We ran HSE06 hybrid DFT on Mg on Y's site in gamma-Y2Si2O7 (P21/c) (remark: further charges may be stable) and found that its transition level above valence band (0/-1) is 0.83 eV and its transition level below conduction band (0/-1) is 5.89 eV.
We ran r2SCAN+rVV10 with HSE06 band edges on the AlGaAs$_{2}$ (100) [zincblende (110)]/Ba$_{3}$As$_{14}$ (010) interface, coincidence cell 2 and found that its valence offset (film less substrate) is 0.701 eV and its conduction offset (film less substrate) is 0.693 eV.
When interstitial N in Ca4(CN2)N2 (Pnma) is calculated with r2SCAN with HSE06 band edges, the zero phonon line (hole capture at charge -1) is 1.77 eV, the relaxation energy (hole capture at charge -1) is 0.85 eV, the mean phonon energy (hole capture at charge -1) is 70 meV, the lower bound on the Huang Rhys factor (hole capture at charge -1) is 12.2, the classical barrier to nonradiative capture (hole capture at charge -1) is 0.25 eV and the emission peak if radiative (hole capture at charge -1) is 0.92 eV.
We ran r2SCAN meta-GGA on trigonal Sn$_{3}$PtS$_{4}$Se$_{4}$ (P3m1) (remark: doubtful: it includes the strain energy of another functional's geometry) and found that its formation energy is -0.47 eV/atom.
When monoclinic Ta$_{2}$Se (C2/m) is calculated with r2SCAN meta-GGA, the calculated band gap with spin-orbit coupling is 0.00 eV. In the lab, Ta2Se (P4/nmm) shows a band gap of 0 eV (a metal, no gap).
We ran HSE06 hybrid DFT on substitutional lutetium on the niobium site ($\mathrm{Lu_{Nb}}$) (next to 5 Au and 9 Nb) in tetragonal Nb$_{3}$Au$_{2}$ (I4/mmm) (site fraction 1/15) and found that its density of states within about 0.4 eV of the Fermi level is 0.521 states/eV per atom.
When orthorhombic CoNiFe (Imm2) is calculated with MACE-MPA-0 (machine-learned potential), the lowest optical phonon at the zone centre (negative if imaginary) is 144.9 cm⁻¹.
When triclinic CsSbBrF$_{3}$ (P$\bar{1}$) is calculated with r2SCAN meta-GGA, the hole mass (at 12° from [110]) is 2.6 m_e and the hole mass (at 8° from a) is 14 m_e.